Computed values

At the r²SCAN level, ScVC2 in P63/mmc shows a V/N of 10.6 Å³/atom.
At the r²SCAN level, rhombohedral ordered Sn0.6Si0.4 in R3m (-0.8% uniaxial deformation along [11-20]) shows a V/N of 28.6 Å³/atom.
At the AM05 level, orthorhombic potassium sodium magnesium hydride (KNa2MgH5) in Immm shows a V/N of 14.2 Å³/atom.
According to r²SCAN, La3Rh2Al4 in C2/m has a V/N of 22.9 Å³/atom.
At the PET-OMat-S (machine-learned potential) level, tetragonal intermetallic Sc4FeAl3 in P4/mmm (+2.4% equibiaxial strain in (001)) shows a V/N of 18.5 Å³/atom.
According to r²SCAN, hexagonal scandium zirconium nitride (ScZr2N3) in P6_3mc has a V/N of 11.8 Å³/atom.
According to r²SCAN, ErPdSn in P-62m has a V/N of 21.5 Å³/atom.
At the r²SCAN+rVV10 level, trigonal intermetallic Rh2Co in P-3m1 shows a V/N of 12.8 Å³/atom.
According to r²SCAN+U, LiFe(SO4)F in P-1 has a V/N of 11.1 Å³/atom.
According to r²SCAN+rVV10, rhombohedral BeB12N2 in R-3m has a V/N of 7.2 Å³/atom.
According to r²SCAN+rVV10, orthorhombic barium cadmium sulfide (Ba2CdS3) in Pnma has a V/N of 27.9 Å³/atom. When it is measured, the volume is 27.77 Å³/atom (diffraction).
According to PBEsol, monoclinic In2AlGaP2Sb2 in Pm has a V/N of 26.8 Å³/atom.
At the r²SCAN+D3(BJ)+SOC level, orthorhombic barium strontium oxide (Ba2SrO3) in Cmcm (pressurized to 4.5 GPa) shows a V/N of 18.1 Å³/atom.
At the PBEsol level, MoCr5 in C2/m shows a V/N of 11.9 Å³/atom.
At the r²SCAN level, orthorhombic intermetallic YHfZr7Al3 in Cmmm shows a V/N of 21.4 Å³/atom.
At the r²SCAN+rVV10 level, orthorhombic Rb2AlBS4 in Fddd shows a V/N of 25.6 Å³/atom.
At the r²SCAN level, rhombohedral AgNbO3 (silver niobate) in R3c shows a V/N of 12.3 Å³/atom. As measured, AgNbO3 (Pbcm) has a volume of 12.15 Å³/atom (292 K, diffraction).
According to r²SCAN, Cd3Zn2SeTe4 in I-4m2 has a V/N of 31.1 Å³/atom.
At the HSE06 level, 4H-silicon carbide in P6_3mc shows a V/N of 10.3 Å³/atom. When SiC (R3m) is measured, the volume is 10.35 Å³/atom (diffraction).
According to PET-OMat-S (machine-learned potential), monoclinic intermetallic Ni3AgCu4 in P2/m has a V/N of 12.1 Å³/atom.
According to r²SCAN, monoclinic intermetallic CuGa in C2/m has a V/N of 14.0 Å³/atom.
At the r²SCAN level, hexagonal tantalum cobalt boride (TaCo3B2) in P6/mmm shows a V/N of 9.7 Å³/atom.
At the PBEsol level, orthorhombic intermetallic Fe2ZnGaAl2 in Amm2 shows a V/N of 12.5 Å³/atom.
At the MACE-MPA-0 (machine-learned potential) level, tetragonal niobium chromium molybdenum boride (Nb4CrMoB4) in P4/m shows a V/N of 11.9 Å³/atom.